Simulation summary

an estimate of Eu²⁺'s light (r²SCAN+U ΔSCF and a learned potential's force constants, scaled to measurement) predicts that LiSrBr3 (Pnma) has a predicted 5d → 4f emission energy E$_{em}$ of Eu²⁺ of 3.01 eV.
an estimate of the light of Eu²⁺ (r²SCAN+U ΔSCF, scaled to measurement, and a learned potential's force constants for a structure that it relaxed and DFT didn't) gives KBa4B3N6 (R-3m) a predicted 5d → 4f emission energy E$_{em}$ of Eu²⁺ of 1.88 eV.